DFT results

Compound; Space group; System; Functional; Remark; Result; expt.
amorphous Hf0.66Nb0.34Ox; -; -; r2SCAN+rVV10; a learned potential made the glass; "harmonic phonon specific heat at 100 K 0.135 J/(g K); harmonic phonon specific heat at 150 K 0.202 J/(g K); harmonic phonon specific heat at 200 K 0.254 J/(g K); harmonic phonon specific heat at 250 K 0.293 J/(g K); harmonic phonon specific heat at 300 K 0.322 J/(g K); harmonic phonon specific heat at 400 K 0.360 J/(g K)"; -
KPrCr2O8; #164; -; r2SCAN; -; "absolute value of eQV_zz/h at the chromium nucleus 2.90 MHz; highest pure quadrupole resonance frequency of chromium 1.45 MHz"; -
cubic Pt (111) on a hexagonal ZnS (0001)A [4H polytype] substrate; -; -; r2SCAN+rVV10; -; "minimum interfacial distance 2.20 Å; interface dipole barrier -0.0434 eV"; -
Cu2ZnIn2S5; #8; Cu-on-Zn antisite defect (CuZn); r2SCAN with HSE06 band edges; -; "trap level Et − Ev (0/−1) 0.58 eV; trap depth Ec − Et (0/−1) 0.57 eV"; -
Pd3AuAl4; #146; -; r2SCAN; -; "imaginary part of the dielectric constant due to interband transitions at 3 eV 18; imaginary part of the dielectric constant due to interband transitions at 5 eV 6.4"; -
FeNi2Te4; #12; +2% biaxial strain in the (001) plane; BLYP; -; DOS within ~0.2 eV of EF 0.867 states/eV per atom; -
defect chalcopyrite CdIn2Te4; I-4; -; r2SCAN and r2SCAN+rVV10; -; highest infrared-active longitudinal optical mode frequency 185 1/cm; -
Ba3ScTe5; P63/mcm; holes; HSE06 with spin–orbit coupling; -; "thermoelectric power at 900 K and a carrier density of 1e+18 cm⁻³ 3 uV/K; thermoelectric power at 900 K and a carrier density of 1e+19 cm⁻³ 2 uV/K; thermoelectric power at 900 K and a carrier density of 1e+20 cm⁻³ 1 uV/K; thermoelectric power at 900 K and a carrier density of 1e+21 cm⁻³ -1 uV/K"; -
Y2Be2SiO7; P-421m; -; r2SCAN; -; mean atomic volume 10.5 A^3/atom; volume 10.50 Å³/atom (diffraction)
Sr2Cu3O5; #65; -; r2SCAN+U with independent particles and r2SCAN+U's gap; -; "electronic contribution to the relative permittivity at the independent-particle level 6.23; optical absorption coefficient α at 589 nm 40.08 per μm; photovoltaic efficiency limit for an absorber thickness of 30 nm 13.1 %"; -
Pt2ZnGa2; P-3m1; -; MACE-MPA-0 (machine-learned potential); -; lowest optical-branch frequency at the BZ center (negative for an imaginary mode) 77.10 1/cm; -
La2NiGa; #11; -; r2SCAN; -; "plasma energy 2.60 eV; rms band velocity at the Fermi level 2.76 ×10⁵ m/s; product of resistivity and mean free path 21.9 ×10⁻¹⁶ Ω m²; minimum plasma frequency 2.11 eV; maximum plasma energy ħω_p 2.85 eV; ρλ product along the best axis 17.5 ×10⁻¹⁶ Ω m²"; -
Zn3In36CrN40; #6; -; r2SCAN; -; decomposition energy ΔEd (compound minus competing phases) 35 meV per atom; -
TiIrCuGa; F-43m; -; MACE-MPA-0 (machine-learned potential); -; bulk modulus B0 182 GPa; -
MgFeTi4O10; #38; -; HSE06; -; ΔEf -2.98 eV atom⁻¹; -
Sr2Au4Ge3As; P-4m2; -; r2SCAN; metallic, and in good metals electrons carry most of the heat; "Pugh's ductility index (B/G) 3.45; longitudinal sound velocity vL 3.42 km s⁻¹; transverse wave speed cT 1.57 km s⁻¹; mean sound velocity vm 1.77 km s⁻¹; Debye characteristic temperature 188 K; lower limit of lattice thermal conductivity 0.47 W m⁻¹ K⁻¹"; -